Computed values

Within r2SCAN+U+rVV10, CuIr2O6 (space group P4_2/mnm) is found to have a magnetization M of 0.0 μB per atom.
Within r2SCAN meta-GGA, FePtSb5As (space group C2/m) is found to have a magnetization M of 0.0 μB per atom.
Within r2SCAN+rVV10, Cs2Mg2(NH2)Br5 (space group Amm2) is found to have a magnetization M of 0.0 μB per atom.
In the lab, Mn2CoGa (F-43m) shows a saturation moment per atom of 0.5125 μB (polycrystal, 5 K, SQUID VSM magnetisation). Mn2CoGa (space group Imm2) was studied in r2SCAN meta-GGA, where its magnetization M equals 0.0 μB per atom.
Within r2SCAN+rVV10, K2NiTe2 (space group Immm) is found to have a magnetization M of 0.0 μB per atom.
Within r2SCAN+U, MoO3 (space group I23) is found to have a magnetization M of 0.0 μB per atom.
BaSc2Se4 (space group Cmcm) was studied in r2SCAN meta-GGA, where its magnetization M equals 0.0 μB per atom.
Within r2SCAN meta-GGA, Mg5CdSn6As12 (space group I-4) is found to have a magnetization M of 0.0 μB per atom.
gallium orthovanadate (space group I-4) was studied in r2SCAN meta-GGA, where its magnetization M equals 0.0 μB per atom.
Lu2Mn2O3Se2 (space group I4/mmm) (cell parameters taken from Lu2Fe2O3Se2) was studied in DFT (PBEsol), where its magnetization M equals 0.8 μB per atom.
Within r2SCAN meta-GGA, MnFePtGa (space group Imm2) is found to have a magnetization M of 0.0 μB per atom.
Within HSE06 hybrid DFT, In2SiO5 (space group C2/c) is found to have a magnetization M of 0.0 μB per atom.
Mn3CuAl4 (space group Pmmm) was studied in BLYP, where its magnetization M equals 0.6 μB per atom.
Within r2SCAN+rVV10, cesium neptunyl(VI) tetrachloride (space group I4/mmm) is found to have a magnetization M of 0.1 μB per atom.
Within HSE06 hybrid DFT, Heusler Co2FeIn is found to have a magnetization M of 1.7 μB per atom.
Cs3As4OCl6F7 (space group P1) was studied in HSE06 hybrid DFT, where its magnetization M equals 0.0 μB per atom.
Zr2Fe3Si (space group P6_3/mmc) was studied in r2SCAN meta-GGA, where its magnetization M equals 0.7 μB per atom.
SrRhO3 (space group Imma) was studied in r2SCAN meta-GGA, where its magnetization M equals 0.2 μB per atom.
Within r2SCAN meta-GGA, TeO3 (space group Fd-3m) is found to have a magnetization M of 0.0 μB per atom.
MoCo10B3 (space group Fm-3m) was studied in r2SCAN meta-GGA, where its magnetization M equals 0.8 μB per atom.
Within DFT (PBEsol), Gd2ScO2 (space group I4/mmm) is found to have a magnetization M of 3.2 μB per atom.
Within r2SCAN meta-GGA, Zr2Ti (space group Pnma) is found to have a magnetization M of 0.0 μB per atom.
BaScBi (space group I4/mmm) was studied in r2SCAN+rVV10, where its magnetization M equals 0.3 μB per atom.
FeP2O7 (space group P2_1) was studied in r2SCAN+U, where its magnetization M equals 0.0 μB per atom.
Within r2SCAN meta-GGA, Sc2NbO5 (space group P1) is found to have a magnetization M of 0.0 μB per atom.
thortveitite-type dimanganese diphosphate was studied in B3LYP (remark: in its own antiferromagnetic order), where its magnetization M equals 0.0 μB per atom.
Within HSE06 hybrid DFT, a (10-10)-oriented Fe2Co surface (space group P-3m1) (6.9 Å thick layer) is found to have a magnetization M of 2.6 μB per atom.
Nd5Si3C (space group P6_3/mcm) was studied in r2SCAN meta-GGA (remark: 4f moments left out), where its magnetization M equals 0.0 μB per atom.
Ca2CoGe2 (space group C2/m) was studied in r2SCAN meta-GGA, where its magnetization M equals 0.0 μB per atom.
Ag5TiS4 (space group P21/c) was studied in r2SCAN+rVV10 (remark: the magnetic order is undecided), where its magnetization M equals 0.0 μB per atom.
Within r2SCAN meta-GGA, TaMoMn (space group Imma) is found to have a magnetization M of 0.6 μB per atom.
Mn2TaO5 (space group Cmcm) was studied in r2SCAN+U, where its magnetization M equals 1.1 μB per atom.